Calculated properties

Crystal  Symmetry  System  observed  Functional  Remark  Result
orthorhombic Ga3InZn4Zr8  Immm, orthorhombic  (010) biaxial strain, ε = -1.5%  -  PET-OMAD-S (machine-learned potential)  -  strain energy 2.402 meV per atom; mean biaxial stress (tension positive) -1.492 GPa
hexagonal Mo2N  P6_3/mmc, hexagonal  -  -  DFT-PBEsol  -  softest optical mode frequency at q = 0 (negative if unstable) 49.02 cm^-1
ZnGaSnSb3  P2221  -  -  r²SCAN+rVV10  -  crystal density 5.68 g/cm3; energy above the convex hull of competing phases 2 meV per atom; cohesive energy per atom 2.88 eV per atom
Y2W4Zn3C3  C2/c  -  -  DFT (r2SCAN)  -  Y 4d orbital occupancy per atom 2.4; occupied Y 4d band centre relative to EF -2.96 eV; W 5d orbital occupancy per atom 5.0; occupied W 5d band centre relative to EF -3.46 eV; Zn 3d orbital occupancy per atom 9.9; occupied Zn 3d band centre relative to EF -7.35 eV
orthorhombic RhInZnO4  Imma, orthorhombic  -  -  DFT (r2SCAN)  -  vibrational frequency with the highest IR intensity 448 cm^-1; highest infrared intensity among the vibrational modes 838 km/mol; total IR intensity 3620 km/mol; highest polar longitudinal optical phonon frequency 640 cm^-1
tetragonal Al8IrHf2  P4/mmm, tetragonal  -  -  TM  -  density of states within about 0.4 eV of the Fermi energy 0.369 states/eV per atom
tetragonal Co4HfAs2  P4_2/mnm, tetragonal  -  -  DFT (r2SCAN)  -  principal component of the electric field gradient at the hafnium site 6.56 ×10²¹ V/m²; asymmetry parameter η of the Hf EFG tensor 0.69; magnitude of CQ(Hf) 535 MHz; highest Hf NQR frequency 109 MHz; principal component of the electric field gradient at the cobalt site -2.60 ×10²¹ V/m²; asymmetry parameter η of the Co EFG tensor 0.83
monoclinic Ti4Lu2O11  C2/c, monoclinic  Cr_Ti, 8f site, fractional coordinates 0.11, 0.02, 0.82  -  r²SCAN with HSE06 band edges  further charges may be stable  ZPL energy for electron capture by the +1 charge state 2.64 eV; structural relaxation energy after a defect of charge +1 captures an electron 0.98 eV; mean phonon energy Eph for capture of an electron by the +1 charge state 79 meV; lower bound to the Huang-Rhys S factor for electron capture at a centre in charge state +1 12.4; classical NMP barrier (e⁻ capture, initial charge state +1) 0.70 eV; emission maximum assuming radiative electron capture by a center of charge +1 1.66 eV
orthorhombic AmCs2Br5  Pnma, orthorhombic  -  -  r²SCAN+rVV10  -  average Bader volume of Cs 40.2 Å3; average Bader volume of Am 20.6 Å3; average Bader volume of Br 41.3 Å3
rock-salt LaSe  Fm-3m  -  volume 27.82 Å³/atom (diffraction)  DFT-PBEsol  -  volume 27.3 Å^3/atom
rhombohedral PbIn2CaCl6  R3, rhombohedral  -  -  DFT-PBEsol  -  softest optical mode frequency at q = 0 (negative if unstable) 43.70 cm^-1; average electronic part of the relative permittivity 3.891; mean long-wavelength refractive index 1.973
orthorhombic Ni3CaBaGe2  Pmma, orthorhombic  -  -  DFT (r2SCAN)  -  enthalpy of formation -0.45 eV per atom
film of FePt(001) on BeS(110)  -  -  -  r²SCAN+rVV10 with HSE06 band edges  this method failed a lab check: a barrier's change between two metals on one substrate  Schottky barrier Φn 1.49 eV; Schottky barrier Φp 2.59 eV
orthorhombic ReSbOF10  Cmmm, orthorhombic  -  -  r²SCAN+rVV10  -  Re 5d orbital occupancy per atom 3.5; band center ε_5d − E_VBM of occupied Re states -5.27 eV; Sb 5s orbital occupancy per atom 0.6; band center ε_5s − E_VBM of occupied Sb states -6.69 eV; Sb 5p orbital occupancy per atom 0.8; band center ε_5p − E_VBM of occupied Sb states -3.30 eV
tetragonal Zn2TiHf  P4mm, tetragonal  constrained to the HfTiAg2 lattice  -  DFT-PBEsol  doubtful: differences from other cells or methods may come from unequal k-meshes, smearings or other settings  softest optical mode frequency at q = 0 (negative if unstable) 110.5 cm^-1
trigonal VLi2Rb3F8  P-3m1, trigonal  -  -  r²SCAN+U  -  ⟨q_Bader⟩(Rb) 0.91 e; ⟨q_Bader⟩(Li) 0.91 e; ⟨q_Bader⟩(V) 2.12 e; ⟨q_Bader⟩(F) -0.83 e
monoclinic Fe2CaCl8  C2/c, monoclinic  -  -  r²SCAN+U+rVV10  -  electron effective mass in a direction tilted 2 degrees from the c axis 27 m0
orthorhombic ZrLa2S5  Pnma, orthorhombic  (001) face, outermost layer 3 S, subsurface S, Zr, La2S, La2S, Zr, S, 3 S and 2 S, from the bulk band edges  -  DFT (r2SCAN)  -  E_vac − E_CBM 4.50 eV
BaSnF6  R-3  interstitial H  -  r²SCAN with HSE06 band edges  -  E(+/−) - E_VBM 6.13 eV; E_CBM - E(+/−) 1.71 eV
amorphous 46.2ZnO·38.2SnO2·15.6Ga2O3  -  -  -  r²SCAN+rVV10  a learned potential made the glass  mass per unit volume 5.969 g/cm3; E 108.093 GPa; average cation coordination number 4.912; average bond length 2.000 angstrom; formation energy per atom -1.755 eV per atom
orthorhombic NpK2RbO5  Immm, orthorhombic  -  -  r²SCAN shifted to the HSE06 gap with spin–orbit coupling  -  n(0) 1.83; ion-clamped dielectric constant 3.35; RI at 589 nm 1.89; long-wavelength birefringence 0.028; birefringence (λ = 589 nm) 0.018; Abbe number (νd) 17
tetragonal Bi3CuHf2  P-4m2, tetragonal  -  -  DFT (r2SCAN)  -  dNN(Cu–Bi) 2.85 angstrom; dNN(Hf–Bi) 3.01 angstrom
a-Si58H42 (at.%, mass density 2.048 g cm⁻³)  -  -  -  r²SCAN+rVV10  a learned potential made the glass  P 5.5 GPa
tetragonal Cu3Ag2  P4/mmm, tetragonal  (100) face, 4.2-Å-thick slab  -  DFT (r2SCAN)  -  density of states within about 0.2 eV of the Fermi energy 0.305 states/eV per atom
monoclinic Co2Hf3Sc2  C2/m, monoclinic  -  -  DFT (r2SCAN)  -  net spin moment 0.00 μB/atom
tetragonal Mg2GeSiAs4  I-4, tetragonal  -  -  hybrid DFT (HSE06)  -  calculated VBM–CBM gap 1.84 eV
tetragonal IrYSi  P4/nmm, tetragonal  -  -  DFT (r2SCAN)  -  principal component of the electric field gradient at the yttrium site -3.94 ×10²¹ V/m²; asymmetry parameter η of the Y EFG tensor 0.00; principal component of the electric field gradient at the silicon site -1.09 ×10²¹ V/m²; asymmetry parameter η of the Si EFG tensor 0.00
tetragonal AuTi2N  P4/nmm, tetragonal  -  -  DFT (r2SCAN)  -  enthalpy of formation -1.17 eV per atom
GdxDy1−xVO3 (x = 0.5)  Pnma, orthorhombic  disordered solid solution  -  r²SCAN+U  One of its two starts of the spins gave no result, and may have been far lower, so its energies are only upper limits  ΔH_mix -0.6 meV per atom; ΔH_mix/[x(1 − x)] -0.012 eV per shared site; net spin magnetic moment excluding Dy 4f moments 0.30 μB/atom; crystal density 7.58 g/cm3; (V − V_Vegard)/V_Vegard -0.1 %
Ni3As  Cmcm  -  -  DFT (r2SCAN)  -  dNN(Ni–As) 2.28 angstrom
tetragonal Co3Ni2Cu  P4/mmm, tetragonal  constrained to the PtNi2Co3 lattice  -  DFT (r2SCAN)  -  softest optical mode frequency at q = 0 (negative if unstable) 95.49 cm^-1
zinc-blende MgSe  -  -  -  Boltzmann equation in r²SCAN  -  off-diagonal fraction κOD/κL at 300 K (BTE, r2SCAN) 0.65 %; lattice thermal conductivity anisotropy ratio κ_max/κ_min at 300 K (BTE, r2SCAN) 1.00; smallest principal value of the lattice thermal conductivity tensor at 300 K from the Boltzmann transport equation with r²SCAN 26.86 W/mK; mean phonon Γ/ω at 300 K (r2SCAN BTE) 0.75 %; directionally averaged lattice contribution to the thermal conductivity at 300 K (DFT, r2SCAN) 26.9 W/mK